Phosphorus dissolved at low concentration in 211 MAX phase AlCCr2 was studied in r2SCAN (remark: it replaces Al), where its E_sol at the solubility limit equals 1.19 eV and its volume change equals -3.6 Å³ per solute atom.
Within r2SCAN, Ba2MgWO6 [I4/mmm] is found to have an a-axis lattice constant of 5.738 Å, a unit-cell edge length c of 8.114 Å, a mass per unit volume of 7.196 g cm⁻³ and a mean nearest-neighbor separation of 2.142 Å.
Sr2Ag3GaGe4 [P-4m2] was studied in r2SCAN, where its Ga NQCC (absolute value) equals 15.1 MHz and its highest NQR transition frequency for Ga equals 7.55 MHz.
Within r2SCAN+rVV10, Ag3Te8Y3Zr [R-3m, rhombohedral] is found to have a modulus of rigidity of 16.1 GPa, a modulus of elasticity in tension of 43.4 GPa, a Poisson ratio of 0.35, a mass per unit volume of 6.26 g cm⁻³, a bulk modulus of 47.1 GPa and a Ranganathan–Ostoja-Starzewski anisotropy index of 1.4.
Within HSE06+BSE, Cl [Cmce, orthorhombic] is found to have a binding energy of the first direct exciton of 3.418 eV and a first bright exciton energy E_X of 3.329 eV.
ordered Mg0.5Cd0.5S0.75Se0.25 [R-3m, rhombohedral] was studied in HLE17, where its calculated VBM–CBM gap equals 1.22 eV.
AgBF4 [Cmcm, orthorhombic] (in the NaBF4 lattice) was studied in r2SCAN-L, where its calculated E_g^dir equals 3.478 eV.
Within r2SCAN, ClHoO [P4/nmm, tetragonal] is found to have an ε_inf of 4.01, an ionic dielectric constant of 11.7, a real part of the refractive index of 2.00, a birefringence Δn of 0.065, a below-bandgap Fresnel reflectance of 0.112 and an electronic contribution to the polarizability of 5.93 Å³ per formula unit.
Within HISS, rock-salt CdS is found to have an atomic volume of 20.0 Å3/atom. Experiment gives CdS (F-43m) a volume of 24.81 Å³/atom (diffraction).
AgCu8Sn3 [C2] was studied in PBEsol (remark: doubtful), where its D(E) averaged from about 0.4 eV below to about 0.4 eV above E_F equals 0.258 states/eV per atom.
MnNd4OSe6 [P6_3mc, hexagonal] was studied in r2SCAN, where its Nd root mean square displacement (1D RMSD) at 298 K equals 0.117 Å, its Mn root mean square displacement (1D RMSD) at 298 K equals 0.118 Å, its O root mean square displacement (1D RMSD) at 298 K equals 0.088 Å and its Se root mean square displacement (1D RMSD) at 298 K equals 0.107 Å.
BiC2InTi4 [P-6m2, hexagonal] was studied in r2SCAN, where its average partial charge on titanium by Bader partitioning equals 1.48 e, its average partial charge on indium by Bader partitioning equals -0.82 e, its average partial charge on carbon by Bader partitioning equals -2.15 e and its average partial charge on bismuth by Bader partitioning equals -0.78 e.
Within PBEsol, S2Se2SnZr [P-4, tetragonal] (2/2 superlattice) is found to have a Debye temperature Θ_D from the average sound velocity of 132.4 K.
Mobile electrons in P-AuBr was studied in r2SCAN+SOC, where its peak relaxation-time-normalized power factor at 300 K equals 21 ×10¹⁰ W/(m K² s) and its peak relaxation-time-normalized power factor at 600 K equals 46 ×10¹⁰ W/(m K² s).
Within r2SCAN, ordered Hf0.5Ti2.5C2 [C2/m, monoclinic] is found to have a resistivity × MFP, worst axis of 38.3 ×10⁻¹⁶ Ω m².
Ag6CaGa6 [Immm, orthorhombic] was studied in r2SCAN, where its colour parameter L* equals 88, its CIE a* equals 2, its CIELAB yellow-blue coordinate b* equals 0.00 and its C* equals 2.
Within r2SCAN, AsPd6Sc [P4/mmm, tetragonal] is found to have a N(E_F) of 0.30 per eV per atom.
CoF6Hf [R-3, rhombohedral] (300 K) was studied in r2SCAN+U, where its cubic anharmonic force as a percentage of the harmonic force at classical thermal displacements equals 20, its percentage contribution of four-phonon processes to the scattering of heat-carrying phonons equals 19 and its tunnelling contribution as a percentage of thermal conductivity equals 11.
PdSc3Zn8 [R3m, rhombohedral] was studied in r2SCAN, where its modulus of rigidity equals 57.7 GPa, its modulus of elasticity in tension equals 145 GPa, its Poisson ratio equals 0.26, its mass per unit volume equals 6.72 g cm⁻³, its bulk modulus equals 99.4 GPa and its Ranganathan–Ostoja-Starzewski anisotropy index equals 0.03.
Within r2SCAN+rVV10, Cl2Tl [I4_1/a, tetragonal] is found to have an energy above hull (E_hull) of 12 meV/atom, a cohesive energy per atom of 2.70 eV atom⁻¹, a mass per unit volume of 4.99 g cm⁻³ and a formation energy with SOC of -1.000 eV atom⁻¹. When it is measured, the density is 4.64 g/cm³ (scheelite type).
Ga3Tb [P6_3/mmc, hexagonal] was studied in r2SCAN, where its ħω_max equals 26 meV.
Interstitial Zr in Mg6ZrO8 [Fm-3m] (in the growth that favours it most) was studied in r2SCAN with HSE06 band edges (remark: further charges may be stable; The perfect crystal gains by a distortion that a defect or a carrier set off in another calculation, so it is probably unstable at 0 K, and these numbers are for the undistorted form), where its ΔE_f(q = +4) with the Fermi energy at the VBM equals -15.88 eV.
Within PET-OMat-S+D3(BJ) (machine-learned potential), As2Cr [P-6m2, hexagonal] is found to have a min. optical phonon freq. at Γ (imag. as negative) of 167.4 cm⁻¹.
Within LDA, GaInLa [P6_3/mmc, hexagonal] is found to have a ΔH_f of -0.59 eV atom⁻¹.